Simulation summary

HSE06 hybrid DFT predicts that Sc6GeSe5 (C2/m) has a computed band gap of 0.00 eV. DFT (PBEsol) predicts that KBa2O6I (R-3) (+1.6% uniaxial strain along [11-20]) (remark: doubtful: the cells may differ in a second way, such as a distortion that only some of them made, so their differences needn't come from the stated change) has a computed band gap of 2.69 eV. HSE06 hybrid DFT predicts that Li3LaY2Se6 (C2/m) has a computed band gap of 2.43 eV. rVV10 gives SnBr2 (C2/m) (+0.75% uniaxial strain along [100]) a computed band gap of 1.68 eV. In experiments on unstrained SnBr2 (Pnma), the band gap is 3.4 eV (powder, 300 K, diffuse reflectance). CAM-B3LYP predicts that CsB3O5 (P212121) (on the r2SCAN structure) has a computed band gap of 10.29 eV. Experimentally, it has an optical gap of 7.42 eV (absorption edge). HSE06 hybrid DFT predicts that CaFeNb2N4 (Cmcm) has a computed band gap of 0.00 eV. HSE06 hybrid DFT gives Ca2SnI3 (P-3m1) a computed band gap of 1.10 eV. r2SCAN meta-GGA gives Zn2ScPN4 (I-4) (on the lattice of Zn2GaPN4) a computed band gap of 2.45 eV. HSE06 hybrid DFT gives CsRb(SeH)2 (Pm) a computed band gap of 3.63 eV. HSE06 hybrid DFT predicts that RaFe2CmO5 (P4/mmm) has a computed band gap of 0.17 eV. r2SCAN+U predicts that Ni7Fe22O40 (P2) has a computed band gap of 1.72 eV. HSE06 hybrid DFT predicts that C4H11NO6P2 (P-1) has a computed band gap of 7.56 eV.